When a silver-on-zinc antisite defect (Ag_Zn) in AgGaO4Zn2 [I-42m, #121] (Δμ from equilibrium with the host's decomposition products) is calculated with r2SCAN with HSE06 band edges, the E_form (EF at midgap) is 0.81 eV.

When Fm-3m NaCl(100) on I41/amd ScVO4(101) is calculated with r2SCAN+rVV10, the work of separation per unit area is 0.470 J/m2, the minimum atom–atom distance between film and substrate is 2.33 Å and the dipole-induced potential shift at the interface is -0.0200 eV.

When AlV2Zn [P4/mmm, #123] is calculated with r2SCAN, the logarithmic volume derivative of the magnetic moment is 1.86 and the K is 118 GPa.

We ran DD-RSH-CAM on interstitial hydrogen (H_i) in GaN4PZn2 [I-4, #82] and found that its (+1/-1) thermodynamic transition level above the valence band edge is 3.54 eV and its (+1/-1) thermodynamic transition level below the conduction band edge is 0.92 eV.

When CdAs2 (cadmium diarsenide) [I4_122, #98] (biaxial ε∥ = -1%, (001) plane) is calculated with PET-MAD-S 1.6 (machine-learned potential), the elastic strain energy is 1.001 meV per atom and the direction-averaged in-plane stress σip (positive for tension) is -0.626 GPa.

When Ba2Zn4InGa3 [P-4m2] is calculated with r2SCAN, the ΔEf is -0.38 eV/atom.

When amorphous Si19.9Sr6.5Al6.1Y5.7O57.5N4.3 is calculated with r2SCAN+rVV10 (remark: a learned potential made the glass), the mass density is 3.354 g/cm^3, the Young's modulus (Y) is 81.463 GPa, the average coordination number of the cations is 4.840, the bond length averaged over all bonds is 2.019 Å and the formation energy per atom is -3.095 eV/atom.

We ran r2SCAN+U shifted to the HSE06 gap on Nd2NiO4 [I4/mmm] (remark: 4f levels left out) and found that its theoretical excess of the optical onset over the energy gap is 1.81 eV, its lowest photon energy with direct absorption coefficient α_dir ≥ 10 μm⁻¹ is 5.26 eV, its α_direct at λ = 589 nm is 0.00 per μm and its ideal solar cell efficiency for a 0.5 μm thick absorber with direct absorption only is 0.1 %.

When Bi3Te2S [P-3m1] is calculated with r2SCAN with spin–orbit coupling (remark: The undoped crystal's own electrons and holes change the coefficient by 10 μV/K or more up to 10¹⁹ per cm³ at 300 K, up to 10²⁰ at 600 K and up to 10²⁰ at 900 K, and the second set's often at heavier doping and lower temperature too. Those values hang on the gap, and on giving electrons and holes the same relaxation time. r2SCAN usually makes a gap too narrow. HSE06 gives these bands a gap of 0.04 eV), the thermopower of the undoped material at room temperature assuming DOS-proportional scattering is 94 μV/K and the thermopower of the undoped material at 600 K assuming DOS-proportional scattering is 48 μV/K.

We ran optB88-vdW on ordered Ag2Cd0.5Hg0.5Br4 [Amm2, #38] and found that its cell volume per atom is 31.0 Å3/atom.

We ran r2SCAN on Ga2NV6 [I4/mmm, #139] and found that its unscreened plasma frequency is 2.19 eV, its RMS Fermi velocity is 2.02 ×10⁵ m/s, its product of electrical resistivity ρ and carrier mean free path λ is 21.8 ×10⁻¹⁶ Ω m², its smallest principal plasma frequency is 1.97 eV, its maximum Drude plasma frequency is 2.30 eV and its ρ0λ along the best axis is 20.0 ×10⁻¹⁶ Ω m².

When O19Ru4Sr7 [C2/m, #12] is calculated with r2SCAN, the average net Bader charge per Sr atom is 1.65 e, the average net Bader charge per Ru atom is 2.22 e and the average net Bader charge per O atom is -1.07 e.

When LaNiP [I4_1md, #109] is calculated with r2SCAN, the ε1 at 633 nm is 4.5 and the imaginary part of the dielectric function at 633 nm is 17.

We ran r2SCAN on Mn4Co3 [R-3] and found that its unscreened plasma frequency is 2.79 eV, its RMS Fermi velocity is 2.44 ×10⁵ m/s, its product of electrical resistivity ρ and carrier mean free path λ is 17.9 ×10⁻¹⁶ Ω m², its smallest principal plasma frequency is 2.62 eV, its maximum Drude plasma frequency is 3.08 eV and its ρ0λ along the best axis is 15.6 ×10⁻¹⁶ Ω m².

We ran r2SCAN on InO6Ru2 [P-3m1, #164] and found that its theoretical VBM–CBM gap is 0.00 eV.

When fluorine replacing oxygen (F_O) in calcite-type zinc(II) carbonate is calculated with r2SCAN with HSE06 band edges, the FWHM at room temperature of the luminescence from hole capture by a centre of charge 0 is 1.08 eV.

We ran OFR2 on ordered HgSi0.5Ge0.5P2 [I-4, #82] and found that its hole effective mass mh* harmonically averaged over directions is 0.155 m0.

We ran r2SCAN+U+rVV10 on Br3RbV [P6_3cm, #185] and found that its cell volume per atom is 29.6 Å3/atom. In experiments on it, the volume is 29.30 Å³/atom (diffraction).

When MgSb2F12 (magnesium hexafluoroantimonate) [P-1, #2] is calculated with r2SCAN+rVV10 shifted to the HSE06 gap, the lowest photon energy with direct absorption coefficient α_dir ≥ 1 μm⁻¹ is 7.16 eV, the theoretical excess of the optical onset over the energy gap is 0.12 eV, the lowest photon energy with direct absorption coefficient α_dir ≥ 10 μm⁻¹ is 7.78 eV, the α_direct at λ = 589 nm is 0.00 per μm and the ideal solar cell efficiency for a 0.5 μm thick absorber with direct absorption only is 0.0 %.

We ran r2SCAN on Ge2La6MnS14 [P3, #143] and found that its first-neighbor distance r(Ge–S) is 2.18 Å, its first-neighbor distance r(Mn–S) is 2.62 Å and its first-neighbor distance r(La–S) is 2.87 Å.

We ran LDA on SSeSn [P2/m, #10] and found that its formation energy referenced to the R-3m phases of SnSe2 and SnS2 is 5.952 meV per atom.

When a chemically disordered alloy of ZnGe0.5Si0.5N2 [Pna2_1, #33] is calculated with r2SCAN, the cell volume per atom is 10.8 Å3/atom.

When Al5N3O3 [Pmm2, #25] is calculated with HSE06, the ΔEf is -2.15 eV/atom.

We ran SevenNet-l3i5 (machine-learned potential) on WMoIrCo [Pmmm] and found that its softest optical mode frequency at q = 0 (negative if unstable) is 38.44 1/cm.